Computed values

crystal & symmetry & system & theory & remark & result & lab value \\
\hline
V$_2$GeC MAX phase & - & - & DFT-r2SCAN & - & net spin moment 0.00 μ_B/atom & - \\
LaAuO2 & R-3m & - & DFT-r2SCAN & - & average volume per atom 19.4 Å³ per atom & - \\
V5O11 & C2 & - & DFT-r2SCAN & - & mass density 3.50 g/cm^3; energy relative to competing phases 80 meV atom⁻¹; cohesion energy 5.91 eV/atom; N(E$_F$) 0.13 per eV per atom & - \\
GeSiO4 & C2221 & (110) surface, 5.0 Å film & HSE06@PBE & - & computed direct gap E$_g$,dir 6.335 eV & - \\
Ca1 O1 & - & +0.8% uniaxial strain along [111] & PBE0@PBE & - & computed bandgap energy 6.35 eV & unstrained Ca1 O1 (Fm-3m): band gap = 6.9 eV (direct, from optical data) \\
T′-type La$_3$Ni$_2$O$_6$ & - & - & DFT-r2SCAN & the magnetic order is undecided & maximum local moment m$_{max}$ 0.57 Bohr magnetons; magnetization 0.00 T; abs((N_↑ − N_↓)/(N_↑ + N_↓)) at E$_F$ 0.0 %; E(lowest non-FM order) − E(FM) -1 meV per magnetic atom & - \\
B1 Cs1 H6 Rb2 & P3m1 & - & the Bethe-Salpeter equation (on r2SCAN's bands) & - & E$_b$^BSE (lowest singlet exciton) 1.168 eV; energy separation from S$_1$ to the first bright excitonic state 0.000 meV; total oscillator strength of the first bright excitonic transition 2.41 per nm³; f$_{osc}$ (first bright exciton, optimal polarization) 3.6 per nm³; E(S$_1$) − E(T$_1$) 335.9 meV & - \\
Na1 O6 W2 & Fm$\bar{3}$m & - & DFT-r2SCAN & - & mass density 7.18 g/cm^3; energy relative to competing phases 1 meV atom⁻¹; cohesion energy 6.12 eV/atom; N(E$_F$) 0.15 per eV per atom & - \\
As1 Ga1 & - & temperature: 300, bands: hse06, carriers: electrons, doping: 19 & AMSET (r2SCAN's bands fitted to HSE06's, with spin-orbit coupling) & - & electron mobility at 300 K (AMSET) 6361 cm2/V·s; electron mobility μ$_e$ at 300 K along the second-highest-mobility axis (AMSET) 6361 cm2/V·s; ratio of POP to total scattering rate for electrons in the pristine crystal at T = 300 K 89 %; polar optical phonon scattering rate of electrons in the pure crystal at 300 K 3.7 per ps; AMSET carrier mobility at an n-type doping level of 10¹⁹ cm⁻³ and T = 300 K 1640 cm2/V·s; electron conductivity σ$_n$ at 300 K (10¹⁹ electrons/cm³, AMSET) 2628 S/cm & electron mobility = 0.85 m²/(V s) (zinc blende, 298 K) \\
Ge2 N2 O1 & Cmc2$_1$ & - & DFT-r2SCAN & - & formation energy -0.66 eV/atom & - \\
O6 Sn1 Ta2 & P$\bar{3}$1m & - & DFT-HSE06 & - & average volume per atom 14.2 Å³ per atom & O6 Sn1 Ta2 (Cc): volume = 12.85 Å³/atom (diffraction) \\
C1 N3 Nb2 Ti2 & R$\bar{3}$m & - & DFT-r2SCAN & - & mass density 6.77 g/cm^3; energy relative to competing phases 56 meV atom⁻¹; cohesion energy 6.94 eV/atom; N(E$_F$) 0.39 per eV per atom & - \\
Ca3BN3 & P4/mmm & -2.4% biaxial strain in the (001) plane & SevenNet-l3i5 (machine-learned potential) & - & frequency of the lowest Γ-point optical mode (negative values denote imaginary frequencies) 99.45 cm⁻¹ & - \\
LaRu2Ga2 & P4/mmm & - & DFT-r2SCAN & - & mass density 8.48 g/cm^3; N(E$_F$) 0.71 per eV per atom & - \\
L12 NaPb$_3$ & - & - & r2SCAN, for the best-conducting or the mean polarisation & - & lowest plasmon energy (best-conducting or mean polarization) 12.19 eV & - \\
half-Heusler ScNiSb & F$\bar{4}$3m & - & DFT-r2SCAN & without LO-TO splitting & highest phonon wavenumber at q = 0 (without LO–TO splitting) 244 cm⁻¹ & - \\